First-principles data

| formula | space group | functional | estimated energy of the first Ce³⁺ 4f–5d absorption band [eV] |
|---|---|---|---|
| C2 La1 N4 Na1 | No. 97 | r²SCAN+U ΔSCF, scaled to measurement | 3.15 |
| Ca1 Lu2 O4 | No. 62 | PBEsol ΔSCF, scaled to measurement | 2.82 |